Zn2BiS [R-3m] | DFT (r2SCAN) (remark: without LO-TO splitting) | top optical phonon 175 cm⁻¹
Ta2Mo2O11 [R-3m] | r2SCAN+rVV10 (remark: has imaginary modes; without LO-TO splitting) | top optical phonon 1061 cm⁻¹
Ta6Nb5 [C2/m] | DFT (PBEsol) (remark: without LO-TO splitting) | top optical phonon 200 cm⁻¹
layered perovskite K2La2Ti3O10 | DFT (r2SCAN) (remark: without LO-TO splitting) | top optical phonon 876 cm⁻¹ [expt.: highest zone-centre phonon = 875 cm⁻¹ (powder, FT-Raman spectroscopy)]
Zr3S5Te [P3m1] | rVV10 (remark: without LO-TO splitting) | top optical phonon 323 cm⁻¹
YAu2Si2 [I4/mmm] | DFT (PBEsol) (remark: without LO-TO splitting) | top optical phonon 489 cm⁻¹
BeZnSn2As4 [I-42m] | MACE-MPA-0 (machine-learned potential) (remark: without LO-TO splitting) | top optical phonon 485 cm⁻¹
AuScSnS3 [Pnma] | DFT (r2SCAN) (remark: without LO-TO splitting) | top optical phonon 377 cm⁻¹
Ga7AlP8 [F-43m] | DFT (r2SCAN) (remark: without LO-TO splitting) | top optical phonon 436 cm⁻¹
RuPt2 [P-3m1] | DFT (r2SCAN) (remark: without LO-TO splitting) | top optical phonon 205 cm⁻¹
NaZnSiO3(OH) [P2_12_12_1] | DFT (r2SCAN) (remark: without LO-TO splitting) | top optical phonon 2895 cm⁻¹
CdRhPdZn [F-43m] | DFT (PBEsol) (remark: without LO-TO splitting) | top optical phonon 205 cm⁻¹
La6SnO12 [P-1] | DFT (r2SCAN) (remark: has imaginary modes; without LO-TO splitting) | top optical phonon 561 cm⁻¹
LuCuAl4Ge2 [R-3m] | PET-OMat-S (machine-learned potential) (remark: without LO-TO splitting) | top optical phonon 295 cm⁻¹
2H-CuAlO2 [P63/mmc], +0.8% biaxial strain in the (10-10) plane | hybrid DFT (HSE06) (remark: without LO-TO splitting) | top optical phonon 859 cm⁻¹ [expt.: unstrained CuAlO2 (delafossite 3R, R-3m): highest zone-centre phonon = 773 cm⁻¹ (powder, 300 K, Raman spectroscopy)]
NiGe2 [Cmce] | DFT (r2SCAN) (remark: without LO-TO splitting) | top optical phonon 260 cm⁻¹